Computed values

In the lab, unstrained C (Fd-3m) shows a volume of 5.67 Å³/atom (323 K, diffraction). C (space group R-3m, rhombohedral) (-1% equibiaxial strain in (0001)) was studied in rev-vdW-DF2, where its volume equals 8.8 Å3/atom.

BaCdTi2O6 (space group R3) was studied in r2SCAN, where its volume equals 12.2 Å3/atom.

AlPdYb (space group Cmcm, orthorhombic) was studied in r2SCAN, where its volume equals 19.8 Å3/atom.

Within PBE, α-Sc is found to have a total magnetic moment per atom of 0.00 μ_B/atom.

PtAgW2 (space group Pmm2, orthorhombic) was studied in PBE, where its formation energy equals 0.24 eV/atom.

BaMg2Sb2 (space group P-3m1) was studied in mBJ, where its conduction-band effective mass equals 0.37 m_0.

ordered K1.75Na0.25S (space group P-43m, cubic) was studied in r²SCAN+D4 (remark: doubtful: it includes the strain energy of another functional's geometry), where its Na2S–K2S mixing energy (Fm-3m endmembers as reference) equals 22.24 meV atom⁻¹.

Experimentally, MnKCl3 (phase not stated) has a Néel temperature of 100 K (magnetic resonance). cubic MnKCl3 was studied in r²SCAN+U+rVV10 fit to orders, Monte Carlo, where its antiferromagnetic ordering temperature T_N by total-energy mapping equals 121 K.

CuNaTe (space group P4/nmm, tetragonal) was studied in DD-r²SCANH with spin-orbit coupling, where its difference between the lowest direct and fundamental band gaps (E_dir − E_g) in DD-r2SCANH equals 0.00 eV.

CrTiO4 (space group P2/c) was studied in PBE, where its formation energy equals -2.41 eV/atom.

Within r2SCAN, TaBaN2 (space group P4/nmm, tetragonal) is found to have a maximum on-site magnetic moment of 0.09 Bohr magnetons, a spontaneous magnetization of 0.07 T, an absolute value of the spin polarization at E_F of 35 % and an E(lowest non-FM order) − E(FM) of 5 meV per magnetic atom.

MgCs2I2Cl2 (space group I4/mmm, tetragonal) was studied in r²SCAN+rVV10, where its ρ equals 4.04 g/cm3, its formation energy ΔE_cp relative to the most competing phases equals 20 meV atom⁻¹ and its cohesive energy (E_coh) equals 3.24 eV/atom.

Na2Te4O9 (space group P-1, triclinic) was studied in strained cells' levels (r²SCAN, without spin-orbit coupling), where its hole deformation potential equals 0.6 eV.

Hg4SeS3 (space group P-43m) was studied in PBE, where its volume equals 27.8 Å3/atom.

Within HSE06, SnTlTeBr (space group R3m, rhombohedral) is found to have a calculated minimum direct band gap of 0.94 eV.

Ru7GaSi5P (space group P212121) was studied in r2SCAN, where its volume equals 13.2 Å3/atom.

Within WC, BaLiAs (space group P-6m2, hexagonal) (at p = 0.5 GPa) is found to have a directionally averaged hole effective mass (harmonic mean) of 0.127 m_0.

Within G0W0@r²SCAN (with r²SCAN's spin-orbit coupling added), ZrCs2O3 (space group Cmcm, orthorhombic) is found to have a calculated G0W0+SOC direct band gap of 6.09 eV and a lowest direct bandgap relative to the fundamental bandgap (one-shot GW with spin-orbit interaction) of 0.00 eV.

Within PBEsol, SnPdNa (space group Pnma, orthorhombic) is found to have a direction-averaged CLTE (PBEsol, full QHA, T = 300 K) of 16.4 ppm/K, a PBEsol thermal expansion mode cancellation ratio −α_neg/α_pos at 300 K of 1 % and a mismatch in average coefficient of linear thermal expansion (CLTE) at 300 K against a reference of 21 × 10⁻⁶/K (PBEsol) of 5.9 ppm/K.

TiCu3NaSe4 (space group P-43m, cubic) was studied in r2SCAN, where its ρ equals 4.77 g/cm3, its formation energy ΔE_cp relative to the most competing phases equals 0 meV atom⁻¹ and its cohesive energy (E_coh) equals 3.86 eV/atom.

Within r²SCAN+rVV10, from the Fermi surface, Zr2Ir (space group I4/mcm) is found to have an average plasma frequency of 3.44 eV.

Within r2SCAN, Sc2CaO4 (space group Fd-3m, cubic) is found to have a conduction-band effective mass of 0.93 m_0.

Within PBE+D3(BJ), a sheet of BiSbS3 (space group C2/m) (1 layer) is found to have a cleaving energy of 0.35 J/m^2.

Within rSCAN, RuRhNiAl3 (space group P4mm) (remark: doubtful: it includes the strain energy of another functional's geometry) is found to have a formation energy of -0.88 eV/atom.